First-principles data

formula  symmetry  theory  mean atomic volume [Å^3/atom]  experimental value
strontium gallium oxide (SrGa$_4$O$_7$)  C2/c, no. 15  r2SCAN0  14.0  volume = 14.11 Å³/atom (diffraction)
bismuth magnesium telluride (Bi$_2$Mg$_{10}$Te$_7$)  Imm2, no. 44  r2SCAN+rVV10  32.9  -
SrMgSi$_2$F$_{12}$  P$\bar{3}$, no. 147  r2SCAN meta-GGA  12.1  -
lanthanum nickel gallium germanide (La$_2$Ni$_4$GaGe$_3$)  P$\bar{4}$m2, no. 115  r2SCAN meta-GGA  17.1  -
Sc$_2$SeO$_5$  Aem2, no. 39  rVV10  12.7  -
intermetallic CaPtBi  P6$_3$mc, no. 186  r2SCAN meta-GGA  24.0  -
TaBO4  I41/amd  HSE06 hybrid DFT  8.8  volume = 8.82 Å³/atom (diffraction)
2H-tungsten diselenide  -  optB86b-vdW  20.6  volume = 20.15 Å³/atom (diffraction)
Sr$_2$FeSbO$_6$  C2/m, no. 12  r2SCAN+U  12.5  -
spinel manganese ferrite  Fd$\bar{3}$m, no. 227  vdW-DF-cx  10.4  volume = 10.96 Å³/atom (diffraction)
intermetallic SrCaRhZn  R3m, no. 160  r2SCAN+rVV10  29.6  -
rubidium lithium iridium chloride (RbLiIrCl$_6$)  P312, no. 149  DFT (PBEsol)  27.7  -
copper nickel telluride (CuNiTe$_3$)  Cmc2$_1$, no. 36  r2SCAN meta-GGA  22.3  -
NaCl-type lanthanum monosulfide  -  vdW-DF3-opt1  24.7  volume = 24.24 Å³/atom (diffraction)
barium iron tungsten nitride (Ba$_3$FeWN$_5$)  P$\bar{1}$, no. 2  r2SCAN meta-GGA  18.5  -
C6H10GdN3O11P2  C2/c  r2SCAN+rVV10  10.4  -